Calculated properties

According to HSE06 + SOC, HgₓCd₁₋ₓSe (x = 0.6875)/ZnₓCd₁₋ₓTe (x = 0.8125), strained to Hg₀.₆₈₇₅Cd₀.₃₁₂₅Se (001) has a conduction band offset (second layer relative to the first layer) of 1.917 eV, a valence band offset (first layer relative to the second layer) of -0.327 eV, a calculated energy gap of the first layer of 0.199 eV and a calculated energy gap of the second layer of 1.789 eV.

At the SevenNet-l3i5 (machine-learned potential) level, Tl₃IBr₂ in Immm shows a min. optical phonon freq. at Γ (imag. as negative) of 19.15 cm⁻¹.

According to DFT-r2SCAN, SrMnN₂ in P2₁/c has an rms vibrational amplitude of strontium along a single axis at T = 0 K of 0.043 angstrom, an rms vibrational amplitude of manganese along a single axis at T = 0 K of 0.041 angstrom and an rms vibrational amplitude of nitrogen along a single axis at T = 0 K of 0.063 angstrom.

According to r2SCAN+rVV10, YSnBi in Cmcm has an Y 4d projected DOS at the Fermi level (states/eV per Y atom) of 0.40, a Sn 5s projected DOS at the Fermi level (states/eV per Sn atom) of 0.018, a Sn 5p projected DOS at the Fermi level (states/eV per Sn atom) of 0.20, a Bi 6s projected DOS at the Fermi level (states/eV per Bi atom) of 0.041 and a Bi 6p projected DOS at the Fermi level (states/eV per Bi atom) of 0.30.

At the DFT-HSE06 level, Ti on Si's site in amorphous Na2Si2O5 (mean over sites) (remark: this method missed its lab check; a learned potential made the glass; HSE06 spreads holes too much in silica; often inside a band) shows a vertical trap level above the valence band edge for q = 0 → -1 of 5.96 eV and a vertical (Franck–Condon) 0 → -1 transition level below the CBM of -0.74 eV.

As measured, AlPO4 (phase not stated) has a formation enthalpy of -1733.8 kJ/mol, or -2.9949 eV/atom (single crystal, 298 K). According to DFT-r2SCAN, low-cristobalite AlPO₄ in C222₁ has a ΔH_f of -2.85 eV atom⁻¹.

At the r2SCAN+rVV10 with HSE06 band edges level, NdOCl(001) with a BaCu₄S₃(010) overlayer (remark: 4f levels left out) shows a valence band offset (film relative to the substrate) of 4.53 eV and a conduction band offset (film relative to the substrate) of -0.540 eV.

In the lab, LiCeBi2 (P4/nmm) shows a saturation moment per atom of 0.315 μB (tetragonal CeTX2 type, in a saturating field, in the basal plane, 1.8 K, isothermal magnetisation). According to r2SCAN+rVV10, LiCeBi₂ in P4/nmm has a net spin moment of 0.00 μ_B/atom.

According to DFT-r2SCAN, La₂Rh₂CuGe₃ in Amm2 has a La 5d projected DOS at the Fermi level (states/eV per La atom) of 1.00, a La 4f projected DOS at the Fermi level (states/eV per La atom) of 0.086, a Rh 4d projected DOS at the Fermi level (states/eV per Rh atom) of 0.45, a Cu 3d projected DOS at the Fermi level (states/eV per Cu atom) of 0.10, a Ge 4s projected DOS at the Fermi level (states/eV per Ge atom) of 0.028 and a Ge 4p projected DOS at the Fermi level (states/eV per Ge atom) of 0.27.

According to r2SCAN+U, Li₃CoFeO₅ in C2/m has a ΔE to next VB (same spin) of 0.05 eV.

According to DFT-r2SCAN, SrRu₃O₉ in P2₁/m (600 K) has a cutoff frequency for 50% of the phonon heat transport in 100 nm grains of 84 cm⁻¹ and a cutoff frequency for 90% of the phonon heat transport in 100 nm grains of 237 cm⁻¹.

At the DFT-r2SCAN level, Ba₂NiRhIn₆ in R3̄m (remark: metallic, and in good metals electrons carry most of the heat) shows a Pugh's ratio B/G of 1.98, a longitudinal speed of sound of 3.79 km s⁻¹, a shear-wave speed c_s of 2.08 km s⁻¹, an average sound speed v_avg of 2.32 km s⁻¹, a Debye temperature of 231 K and a theoretical minimum κ_L of 0.49 W/m·K.

At the DFT-r2SCAN level, Ti₃Si in P4₂/n shows a net spin moment of 0.00 μ_B/atom.

At the r2SCAN+U, with HSE06's ε∞ level, NiAlTeO6 in Pc shows an ω_max(Γ) with LO–TO splitting of 816 cm⁻¹.

At the EV93 level, Ba2OsAs2 in I4/mmm shows an electronic DOS in a window of about ±0.2 eV centered on the Fermi energy of 0.443 states/eV per atom, an electron spin polarization in an energy window around E_F of -44.59 % and a largest local magnetic moment (spin contribution) of 0.363 μB.

According to DFT-HSE06, MgTiRhGa in F4̄3m has an optical dielectric constant of 20.0, a RI of 4.48, a double refraction of 0.000, an optical reflectivity at photon energies below E_g of 0.403 and a high-frequency polarizability α_∞ of 12.3 Å³ per formula unit.